Calculations on Nb2Cr2C3 (P4/mmm) with DFT (r2SCAN) yield a maximum local magnetic moment of 2.39 μ_B, a saturation magnetic polarisation Js of 0.00 T, an abs(P(EF)) of 0.00 % and an energy advantage of parallel spin alignment over the best alternative arrangement of -215 meV per magnetic atom. Calculations on triclinic AlRuO3 (P-1) with DFT (r2SCAN) yield a maximum local magnetic moment of 0.69 μ_B, a saturation magnetic polarisation Js of 0.00 T and an energy advantage of parallel spin alignment over the best alternative arrangement of -1 meV per magnetic atom. Calculations on triclinic Cu3ZrO5 (P-1) with r²SCAN+U yield a maximum local magnetic moment of 0.65 μ_B, a saturation magnetic polarisation Js of 0.00 T and an energy advantage of parallel spin alignment over the best alternative arrangement of -30 meV per magnetic atom. Calculations on monoclinic InVO3 (P2/c) with r²SCAN+U (remark: the magnetic order is undecided) yield a maximum local magnetic moment of 1.55 μ_B, a saturation magnetic polarisation Js of 0.00 T and an energy advantage of parallel spin alignment over the best alternative arrangement of -1 meV per magnetic atom. Calculations on K2VF5 (P4/mmm) with DFT (r2SCAN) yield a maximum local magnetic moment of 1.51 μ_B, a saturation magnetic polarisation Js of 0.00 T and an energy advantage of parallel spin alignment over the best alternative arrangement of -20 meV per magnetic atom. In experiments on NiMnIn2O6 (P21/c), the ordered moment is 3 μB (for Mn, 1.5 K, neutron powder diffraction). Calculations on NiMnIn2O6 (P21/c) with r²SCAN+U yield a maximum local magnetic moment of 2.74 μ_B, a saturation magnetic polarisation Js of 0.56 T and an energy advantage of parallel spin alignment over the best alternative arrangement of 9 meV per magnetic atom.